Calculated properties

Experimentally, Ba2ScSbO6 (Fm-3m) has a band gap of 4.2 eV (powder, diffuse reflectance). When double perovskite Ba2ScSbO6 is calculated with HSE, the theoretical least direct gap is 5.40 eV.
We ran GGA-PBEsol on Ta2VNbC2 (space group P3m1) and found that its lowest optical phonon at the zone centre (negative if imaginary) is 80.54 cm⁻¹, its resistivity from phonons at 300 K (in the basal plane) is 30.88 μΩ cm, its resistivity from phonons at 300 K (along c) is 29.39 μΩ cm, its electron-phonon coupling constant λ is 0.172 and its electrons' mean free path at 300 K is 12.65 nm.
Experiment gives SiS2 (Ibam) a highest zone-centre phonon of 630 cm⁻¹ (bulk chain structure of edge-sharing tetrahedra, Raman). When orthorhombic SiS2 (space group Ibam) is calculated with r2SCAN+rVV10, the highest vibration at Γ, without the longitudinal shift is 623 cm⁻¹, the frequency of the strongest Raman line is 433 cm⁻¹, the scattering efficiency of the strongest Raman line above 50 cm⁻¹ is 658.7 10⁻⁹ per cm and steradian, the scattering efficiency of all the Raman lines above 50 cm⁻¹, longitudinal ones aside is 1286.2 10⁻⁹ per cm and steradian and the share of the strongest Raman line in the area of all above 50 cm⁻¹, longitudinal ones aside is 51 %.
When LiMnPO4·6H2O (space group R3) (pH: 7) is calculated with a Pourbaix diagram (r2SCAN+U+rVV10, with tabulated energies of ions and oxides), the driving force to decompose in water at pH 7 and 1.23 V is 0.05 eV per atom, the share of its atoms other than O and H that dissolve or leave as gas at pH 7 and 1.23 V is 67 % and the volume of the solids with oxygen that it turns into at pH 7 and 1.23 V, over its own is 0.1.